Calculated properties

We ran PBE0 on skutterudite IrAs₃ and found that its G (polycrystalline average) is 103 GPa, its tensile modulus (isotropic) is 252 GPa, its isotropic Poisson ratio ν is 0.226, its C11 is 300 GPa, its C12 is 79.3 GPa and its C13 is 79.3 GPa.

We ran BEEF-vdW on CeRu2Si2 (I4/mmm) and found that its G (polycrystalline average) is 76.4 GPa, its tensile modulus (isotropic) is 194 GPa, its isotropic Poisson ratio ν is 0.271, its C11 is 243 GPa, its C12 is 130 GPa and its C13 is 82.1 GPa. Experiment gives CeRu2Si2 (I4/mmm) a C11 of 214.5 GPa (tetragonal ThCr2Si2-type, 300 K, elastic constants reported in earlier work), a C12 of 67 GPa (tetragonal ThCr2Si2-type, 300 K, elastic constants reported in earlier work) and a C13 of 80.6 GPa (tetragonal ThCr2Si2-type, 300 K, elastic constants reported in earlier work).

We ran revTPSS on beta-K2SO4-type Tl₂SeO₄ (remark: it relaxed far from the starting structure) and found that its G (polycrystalline average) is 7.64 GPa, its tensile modulus (isotropic) is 20.6 GPa, its isotropic Poisson ratio ν is 0.350, its C11 is 34.3 GPa, its C12 is 15.1 GPa and its C13 is 17.2 GPa.

When rhombohedral Sb2Te3 (R-3m) is calculated with rev-vdW-DF2, the G (polycrystalline average) is 22.0 GPa, the C11 is 74.6 GPa, the C12 is 17.9 GPa and the C13 is 23.5 GPa. In the lab, it shows a shear modulus of 18 GPa (polycrystal, 300 K, resonant ultrasound).

We ran rVV10 on zircon-type LuPO₄ (I4₁/amd) and found that its G (polycrystalline average) is 70.2 GPa, its tensile modulus (isotropic) is 183 GPa, its isotropic Poisson ratio ν is 0.301, its C11 is 291 GPa, its C12 is 30.2 GPa and its C13 is 101 GPa. Experimentally, it has a shear modulus of 73.3 GPa (Hill average of elastic constants measured by Brillouin scattering), a Young's modulus of 192.1 GPa (Hill average of elastic constants measured by Brillouin scattering), a Poisson's ratio of 0.31 (Hill average of elastic constants measured by Brillouin scattering), a C11 of 320 GPa (Brillouin scattering), a C12 of 36 GPa (Brillouin scattering) and a C13 of 115 GPa (Brillouin scattering).

We ran AM05 on rock salt TiN and found that its G (polycrystalline average) is 203 GPa, its tensile modulus (isotropic) is 498 GPa, its isotropic Poisson ratio ν is 0.225, its C11 is 649 GPa, its C12 is 127 GPa and its C13 is 127 GPa. In experiments on it, the shear modulus is 176.2 GPa, the Young's modulus is 343 GPa, the Poisson's ratio is 0.23 (298 K), the C11 is 625 GPa (cubic) and the C12 is 165 GPa (cubic).